## MgCdZnO3 in Imm2, -3% uniaxial strain along [100]
GGA-PBE results
remark: doubtful
average electronic part of the relative permittivity: 5.130
n∞ (orientational average): 2.265

## Ti2Pt2GeSi in P-4m2
GGA-PBEsol results
remark: doubtful
average electronic part of the relative permittivity: 18.55
κl,avg (300 K): 25.40 W/(m·K)
lattice thermal conductivity κ⊥ (normal to c) at 300 K: 25.99 W/(m·K)
c-axis lattice thermal conductivity at 300 K: 24.22 W/(m·K)
average lattice thermal conductivity of the isotopically pure crystal at 300 K: 26.19 W/(m·K)
n∞ (orientational average): 4.308

## RbAg3Cl4 in Pm-3m
LDA results
average electronic part of the relative permittivity: 4.827
n∞ (orientational average): 2.197
Δn (ne − no): 0.000

## fluorite TiO2 in Fm-3m
GGA-PBEsol results
average electronic part of the relative permittivity: 10.03
n∞ (orientational average): 3.167
Δn (ne − no): 0.000
expt.: TiO2 (anatase, I41/amd): refractive index = 2.52 (mean index); TiO2 (rutile, P42/mnm): electronic permittivity = 7 (single crystal, direction not clearly stated), size of the birefringence = 0.29 (at 589 nm)

## BaSrHfTiO6 in F-43m
GGA-PBE results
average electronic part of the relative permittivity: 5.340

## TiSiO4 in Cmmm
GGA-PBEsol results
remark: doubtful
average electronic part of the relative permittivity: 5.740
n∞ (orientational average): 2.396

## HfO2 in P42/nmc
GGA-PBEsol results
average electronic part of the relative permittivity: 5.133
n∞ (orientational average): 2.266
Δn (ne − no): -0.104
expt.: HfO2 (phase not stated): electronic permittivity = 4 (refractive index squared), refractive index = 1.95 (infrared)

## zinc blende BeSe
GGA-PBE results
average electronic part of the relative permittivity: 6.006
n∞ (orientational average): 2.451
Δn (ne − no): 0.000
expt.: electronic permittivity = 6.1

## cubic SrTiO3 in Pm-3m
GGA-PBEsol results
average electronic part of the relative permittivity: 6.357
n∞ (orientational average): 2.521
Δn (ne − no): 0.000
expt.: electronic permittivity = 6.2 (square of refractive index), refractive index = 2.409 (cubic, at 589 nm, synthetic); SrTiO3 (phase not stated): size of the birefringence = 0.001 (single crystal, 99% 18O-substituted, ferroelectric, approximate low-temperature maximum, zero field, rotating analyzer)

## Na8S3O in Pm-3m
GGA-PBE results
average electronic part of the relative permittivity: 3.522
n∞ (orientational average): 1.877
Δn (ne − no): 0.000

## CdGeN2 in R-3m
GGA-PBEsol results
remark: doubtful
average electronic part of the relative permittivity: 10.47
n∞ (orientational average): 3.236

## cubic double perovskite Ba2ZnWO6
GGA-PBEsol results
average electronic part of the relative permittivity: 4.989
n∞ (orientational average): 2.234
Δn (ne − no): 0.000

## cubic BAs in F-43m
GGA-PBEsol results
average electronic part of the relative permittivity: 9.796
n∞ (orientational average): 3.130
Δn (ne − no): 0.000
expt.: refractive index = 3.29 (zincblende, 298 K)

## B2NP in P-4m2
GGA-PBEsol results
remark: doubtful
average electronic part of the relative permittivity: 8.393
n∞ (orientational average): 2.897

## BeTe in F-43m, (001)-plane biaxial strain: +1.5%
GGA-PBEsol results
average electronic part of the relative permittivity: 7.515
κl,avg (300 K): 78.73 W/(m·K)
lattice thermal conductivity κ⊥ (normal to c) at 300 K: 79.30 W/(m·K)
c-axis lattice thermal conductivity at 300 K: 77.58 W/(m·K)
average lattice thermal conductivity of the isotopically pure crystal at 300 K: 160.1 W/(m·K)
n∞ (orientational average): 2.741
expt.: unstrained BeTe (F-43m): electronic permittivity = 6.9, refractive index = 2.65 (at 589 nm)

## Na7LiO4 in P-43m
GGA-PBEsol results
average electronic part of the relative permittivity: 3.191
n∞ (orientational average): 1.786
Δn (ne − no): 0.000